Calculated properties

With r²SCAN with HSE06 band edges, we obtain for Ca-site Ho in CaSi(BO$_{3}$)$_{2}$ (space group #148) (at the chemical potential limit most favorable to the defect) an E$_{form}$ (E$_{F}$ at midgap) of 0.20 eV.
Calculations on Ca$_{3}$Pd$_{9}$B$_{2}$Bi (space group #164) with DFT-r2SCAN yield a mean atoms-in-molecules (AIM) basin volume for Ca of 13.8 Å³, a mean atoms-in-molecules (AIM) basin volume for Pd of 21.0 Å³, a mean atoms-in-molecules (AIM) basin volume for B of 6.3 Å³ and a mean atoms-in-molecules (AIM) basin volume for Bi of 30.3 Å³.
Calculations on vanadium hopping between interstitial positions in zinc-blende CdTe (space group #216) (doubly positive, unpaired electrons: 3) with DFT-r2SCAN (remark: The search reached its limit of time before it had tried every likely hop, so a lower path is likelier than usual; By the program's test, r2SCAN's top is a crossing of two electronic states, and not a smooth saddle) yield a 3D migration energy barrier E$_{m}$ of 0.81 eV.
In the lab, SiC (R3m) shows a = 3.079, c = 52.88 Å (21R). With DFT-r2SCAN, we obtain for 21R-SiC (space group R3m) a cell length a of 3.078 Å and a cell parameter along the c axis of 52.85 Å.
Calculations on O vacancy in BaZrO3 (space group R-3c) with r²SCAN with HSE06 band edges (remark: further charges may be stable) yield a (2+/+) double donor level above the valence band of 3.30 eV, a (2+/+) double donor level below the conduction band of 1.41 eV, a (+/0) donor level above the valence band of 4.26 eV and a donor ionization energy (+/0) of 0.44 eV.
Calculations on CaZrIr2 (space group P4/mmm) with DFT-r2SCAN yield a minimum Zr–Ir interatomic distance of 2.77 Å and a minimum Ca–Ir interatomic distance of 3.06 Å.
Calculations on NaYMnBr6 (space group P-31c) with r²SCAN+U+rVV10 yield a highest spin moment in any atom-centred sphere of 4.56 Bohr magnetons.
Calculations on Fe$_{3}$Co$_{4}$Ge (iron cobalt germanide) (space group #123) with Meep, on r²SCAN yield an extinction ratio of the wire-grid polariser at a wavelength of 248 nm of 20.7 dB and a wire grid polarizer transmission (248 nm) of 44 %.
Experimentally, LiMnPO4 (Pnma) has an ordered moment of 4.29 μB (for Mn). Calculations on LiMnPO$_{4}$ (space group #63) with DFT-HSE06 yield a largest magnitude of the magnetisation integrated over one Mn-centred atomic sphere of 4.26 Bohr magnetons.
Calculations on Pb$_{2}$GeTe$_{2}$F$_{2}$ (space group #115) with DFT-PBEsol yield a softest optical mode frequency at q = 0 (negative if unstable) of 23.27 cm⁻¹.
Calculations on TlCu$_{2}$ZrF$_{8}$ (thallium copper zirconium fluoride) (space group #12) with r²SCAN+U yield a N_6s(E$_{F}$) of Tl in states/(eV·Tl atom) of 0.012, a N_6p(E$_{F}$) of Tl in states/(eV·Tl atom) of 0.030, a N_3d(E$_{F}$) of Cu in states/(eV·Cu atom) of 1.89, a N_4d(E$_{F}$) of Zr in states/(eV·Zr atom) of 0.046 and a N_2p(E$_{F}$) of F in states/(eV·F atom) of 0.082.
With DFT-r2SCAN, we obtain for the a-ZrO$_{2}$/CuSi$_{3}$ interface (remark: a learned potential made the glass) a work function Φ of the detached electrode of 4.754 eV and a work of separation with slabs frozen at the interface geometry of 1.877 J/m^2.
With r²SCAN+U, we obtain for NaNpO3 (space group Cc) a sodium electric field gradient (V$_{zz}$) of 1.18 ×10²¹ V/m², an EFG asymmetry (Na) of 0.18, a magnitude of C$_{Q}$(Na) of 2.97 MHz and a maximum sodium nuclear quadrupole resonance (NQR) frequency of 1.49 MHz.
With DFT-HSE06, we obtain for PdGe(001)/Ge(111) contact with P dopant atoms on interfacial Ge sites (1.2 × 10¹⁴ atoms per square centimeter) (remark: an idealized interface; the same calculation in r2SCAN failed its lab check) an energy on the substitutional site in the interior of Ge relative to the main interface site of 1.15 eV, a relative energy (Ge site in the 3rd Ge atomic layer vs. main interface site) of 0.66 eV, an energy on the Ge site in the first atomic layer of PdGe relative to the main interface site of 0.00 eV and a dopant energy on the Ge sublattice deep inside PdGe, relative to the primary interface site of 0.80 eV.
Calculations on LiI (space group P-3m1) (+1% uniaxial strain along [1-100]) with r²SCAN+D3(BJ) yield an energy relative to the unstrained structure of 0.117 meV/atom and an applied uniaxial stress (σ > 0 for tension) of 0.122 GPa.
Calculations on interstitial H in HgPbP$_{14}$ (mercury lead phosphide) (space group #62) with r²SCAN with HSE06 band edges yield a zero-phonon energy for hole capture at a centre of charge -1 of 1.19 eV, a relaxation energy E$_{rel}$ (hole capture, initial charge -1) of 0.47 eV, a mean phonon energy E$_{ph}$ for capture of a hole by the -1 charge state of 56 meV, a ΔE$_{b}$ (classical, nonradiative hole capture, q = -1) of 0.27 eV, a peak photon energy emitted if hole capture by the -1 charge state is radiative of 0.72 eV and a 300 K emission peak width (FWHM) for capture of a VBM hole by the -1 charge state of 0.43 eV.